1. La₈As₃P₄ in C2/m: r2SCAN+rVV10 magnetisation 0.034 T
2. Sc7Mg2Co2 in Imm2: r²SCAN magnetisation 0.010 T, spin polarisation at Fermi level 25 %
3. Zr₂CuZn₃ in Pmm2: r²SCAN magnetisation 0.040 T, spin polarisation at Fermi level 5 %
4. La₅AgSn₃ in P6₃/mcm: r²SCAN magnetisation 0.080 T, spin polarisation at Fermi level 82 %
5. CaAgCrF₆ in P3̄1c: r2SCAN+U magnetisation 0.27 T
6. Mn₄Ni₅Zn in P4/mmm: r²SCAN magnetisation 1.85 T, spin polarisation at Fermi level -23 %
7. RbEuIrH6 in F-43m: r²SCAN magnetisation 0.67 T
8. La₃AgIn₂ in P3̄m1: r²SCAN magnetisation 0.051 T, spin polarisation at Fermi level 17 %
9. Fe₁₁InO₁₆ in Cmcm: r2SCAN+U magnetisation 0.79 T
10. Mn₅B₂P in I4/mcm: r²SCAN magnetisation 1.54 T, spin polarisation at Fermi level 60 %; vs expt.: saturation moment per atom 0.6675 μB (polycrystal, 5 K, SQUID magnetometry)
11. RbV₃Sb₅ in P6/mmm: r2SCAN+rVV10 magnetisation 0.024 T, spin polarisation at Fermi level 34 %
12. Y₅Cu₂In in I4/mcm: r²SCAN magnetisation 0.10 T, spin polarisation at Fermi level 9 %
13. Y₂TiNi₄Ge₃ in P4̄m2: r²SCAN magnetisation 0.13 T, spin polarisation at Fermi level -4 %
14. C₄H₆EuN₃O₇ in P3₂21: r2SCAN+rVV10 magnetisation 0.11 T
15. MgNiRh₁₄ in P4/mmm: r²SCAN magnetisation 0.15 T, spin polarisation at Fermi level 4 %
16. Ti₂TaMn₂ in Cmcm: r²SCAN magnetisation 0.041 T, spin polarisation at Fermi level -20 %
17. La6IrAg2 in P21/c: r²SCAN magnetisation 0.044 T, spin polarisation at Fermi level -3 %
18. Ac₂NiNpO₈ in P1̄: r2SCAN+U magnetisation 0.065 T
19. PuO₂(SO₄) in P2₁/c: r2SCAN+U magnetisation 0.18 T
20. PuP2O7 in Pa-3: r2SCAN+U magnetisation 0.27 T
21. YCrF₇ in P2₁/c: r2SCAN+U magnetisation 0.19 T
22. FeNi₄Pt in C2/m: r²SCAN magnetisation 1.06 T, spin polarisation at Fermi level -51 %
23. MnSbSe₃ in Pnma: r2SCAN+rVV10 magnetisation 0.39 T, spin polarisation at Fermi level 100 %
24. Fe₂CoPd₉ in P4/mmm: r²SCAN magnetisation 0.81 T, spin polarisation at Fermi level -58 %
25. Pd₆PtCu in P4/mmm: r²SCAN magnetisation 0.22 T, spin polarisation at Fermi level -48 %
26. Zr₃NbFe₈ in R3m: r²SCAN magnetisation 0.97 T, spin polarisation at Fermi level 13 %
27. NbFe₃ in R3̄m: r²SCAN magnetisation 1.34 T, spin polarisation at Fermi level -7 %
28. Ni₃Cu in I4/mmm: r²SCAN magnetisation 0.52 T, spin polarisation at Fermi level -63 %
29. MnFe₂Pd₆ in C2/m: r²SCAN magnetisation 1.13 T, spin polarisation at Fermi level -61 %
30. Mn₂Co₃Si in Cmmm: r²SCAN magnetisation 1.59 T, spin polarisation at Fermi level 71 %
31. gillespite II (BaFeSi₄O₁₀): r2SCAN+U magnetisation 0.21 T
32. KFeInF₆ in C2/c: r2SCAN+U magnetisation 0.31 T